With DFT-PBEsol, we obtain for CaLu₃Se₄ in Cmmm, No. 65 (in the CaLa₃Se₄ lattice) a theoretical bandgap of 0.0 eV.
With r2SCAN+rVV10, we obtain for RbPuSn₂Br₈ in P1̄, No. 2 a ΔE_hull of 68 meV per atom, a cohesive energy of the solid of 3.29 eV per atom, a density of 4.74 g cm⁻³ and a formation energy with SOC of -1.335 eV per atom.
With DFT-r2SCAN, we obtain for Ag₂Cu₂TeO₆ in C2/m, No. 12 (temp. 300 K) a median mean free path (MFP) of heat-conducting phonons of 16 nm, a κ-weighted median phonon speed of 2.6 km s⁻¹ and a median τ_ph (heat carriers) of 5.3 ps.
Calculations on MnPt₅Ga in P4/mmm, No. 123 with r2SCAN+SOC yield a MAE density of -4.09 MJ/m³, a magnetocrystalline anisotropy energy of -2.8 meV per magnetic atom and a μ₀M_spin of 0.45 T.
Calculations on Sc₅NiPd₂ in Pbam, No. 55 with DFT-r2SCAN yield an average Bader volume per Sc atom of 12.5 Å^3, an average Bader volume per Ni atom of 28.9 Å^3 and an average Bader volume per Pd atom of 30.8 Å^3.
With DFT-r2SCAN, we obtain for YRh₂PtB in P4/mmm, No. 123 a shear modulus of elasticity of 80.3 GPa, an E-modulus of 212 GPa, a Poisson's ratio ν of 0.32, a density of 11.2 g cm⁻³, an incompressibility K of 197 GPa and an elastic anisotropy index Aᵁ of 0.51.
Calculations on KFeCr₂O₇(O₂) in P2₁/m, No. 11 with DFT-HSE06 yield a theoretical min. direct gap of 1.45 eV.
Calculations on Ni₃Li in Pmm2, No. 25 with PET-OMat-S (machine-learned potential) yield a cell volume per atom of 11 Å³ per atom.
With r2SCAN+rVV10, we obtain for RbPaCl₁₄ in P1, No. 1 a cell volume per atom of 29 Å³ per atom.
Calculations on Mg₂TaPd₃Sb₃ in Cc, No. 9 with r2SCAN+SOC yield a VB spin splitting of 30 meV, a valence-band spin-splitting strength α_v of 0.45 eV Å and a SOC-induced conduction-band spin splitting of 25 meV.
With r2SCAN+rVV10 shifted to the HSE06 gap, we obtain for RbAgOsCl₆ in P1, No. 1 an index of refraction at 31° to the a-axis for a wavelength of 589 nm of 1.94, a n (λ = 589 nm, E at 46° to c) of 1.99 and a n(589 nm) at 40° from the b axis of 2.20.
Calculations on an interstitial W atom in 4H-silicon carbide in P6₃mc, No. 186 with DD-RSH-CAM yield a free-to-bound emission linewidth at 300 K (electron capture in charge state +2) of 0.47 eV.
With r2SCAN+SOC, we obtain for Fr₂Ni₃S₄ in Fmmm, No. 69 a VB spin splitting of 0.00 meV, a valence-band spin-splitting strength α_v of 0.00 eV Å, a SOC-induced conduction-band spin splitting of 0.00 meV and a conduction-band spin-splitting coefficient α of 0.00 eV Å.
Calculations on ordered ScMg₁.₅Zn₁.₅ in R3m, No. 160 with DFT-r2SCAN yield a resistivity–mean free path product along the worst axis of 16.3 ×10⁻¹⁶ Ω m².
With DFT-r2SCAN, we obtain for FePd₄ in I4/m, No. 87 an interband contribution to ε_2 at 0.5 eV of 93, an interband contribution to ε_2 at 0.75 eV of 76, an interband contribution to ε_2 at 1 eV of 56, an interband contribution to ε_2 at 1.25 eV of 56, an interband contribution to ε_2 at 1.5 eV of 45 and an interband contribution to ε_2 at 2 eV of 25.
Calculations on C₁₂H₁₉BO₄ in P1̄, No. 2 with r2SCAN+rVV10 yield a ΔE_hull of 144 meV per atom, a cohesive energy of the solid of 4.68 eV per atom and a density of 1.32 g cm⁻³.
With r2SCAN+U, we obtain for nickel selenate (NiSeO₄) in Cmcm, No. 63 a percent a-axis strain at 1% volumetric strain of 0.10, an axial strain ε_b (%) at a volume strain of 1% of 0.39 and a percentage lattice strain Δc/c at 1% volume dilatation of 0.51.
With SevenNet-l3i5 (machine-learned potential), we obtain for BaCdAu2Zn in F222 a lowest zone-centre optic mode frequency (negative when imaginary) of 36.96 1/cm.
Calculations on SrHOBr in P63mc with DFT-r2SCAN yield a cell volume per atom of 20 Å³ per atom.
With DFT-PBEsol, we obtain for CaIn₂S₃O in Cm, No. 8 (in the CaBi₂S₃O lattice) a lowest zone-centre optic mode frequency (negative when imaginary) of -41.21 1/cm.
Calculations on BaGa₂(P₂O₇)₂ in P1̄, No. 2 with DFT-r2SCAN yield a size of the Ga NMR quadrupolar coupling C_Q of 5.60 MHz and a highest NQR transition frequency for Ga of 3.01 MHz.
Calculations on Mg₂Be₂SSe₃ in P3m1, No. 156 with TM yield an electron effective mass of 0.27 m_e.
With DFT-r2SCAN, we obtain for Al₂AmCmO₆ in Imm2, No. 44 a formation energy per atom of -3.4 eV per atom.
Calculations on NbW2Mo8 in C2/m with DFT-r2SCAN yield a niobium 4d density of states at the Fermi energy per eV per niobium atom of 0.35, a tungsten 5d density of states at the Fermi energy per eV per tungsten atom of 0.34 and a molybdenum 4d density of states at the Fermi energy per eV per molybdenum atom of 0.41.
Experimentally, WS2 (P-6m2) has an optical gap of 2.01 eV (film, 1 layer, A exciton absorption peak). Calculations on WS2 in P-6m2 with r2SCAN+rVV10 yield a theoretical bandgap of 1.2 eV.
Measurements on ZrSiO4 (phase not stated) find a band gap of 6.5 eV. With vdW-DF3-opt2, we obtain for reidite (ZrSiO4) in I41/a a theoretical bandgap of 4.2 eV.
Calculations on a F atom occupying an O lattice site in Cs₅BiMo₄O₁₆ in C2/c, No. 15 (8f position, fractional coordinates 0.2, 0.44, 0.49, synthesis conditions most favouring the defect) with r2SCAN with HSE06 band edges yield a formation energy at the VBM for charge state +1 of -2.24 eV, a formation energy at the VBM for charge state 0 of 1.32 eV and a formation energy at the VBM for charge state -1 of 5.67 eV.
With DFT-HSE06, we obtain for Mn₂TiO₆ in P3̄1m, No. 162 a theoretical bandgap of 2.9 eV.
With DFT-r2SCAN, we obtain for Ca₂Tl₈Pb in P4/mmm, No. 123 a density of states at the Fermi level with spin-orbit coupling of 0.49 per eV per atom.
Calculations on Ga₂Al₃P₂Sb₃ in R3m, No. 160 (at 6 GPa) with DFT-HSE06 yield a lowest zone-centre optic mode frequency (negative when imaginary) of 36.06 1/cm.
With DFT-r2SCAN, we obtain for the (010) face of SrLa₂RhO₆ in P2₁/c, No. 14 (terminated by O over O and LaO, from the bulk band edges) a surface ionization energy of 4.2 eV.
With N12, we obtain for La₂AuSi in Amm2, No. 38 a density of electronic states g(E) within roughly 0.2 eV on either side of the Fermi level of 1.024 states/eV per atom and a Fermi velocity averaged over the Fermi surface of 2.075 10⁵ m/s.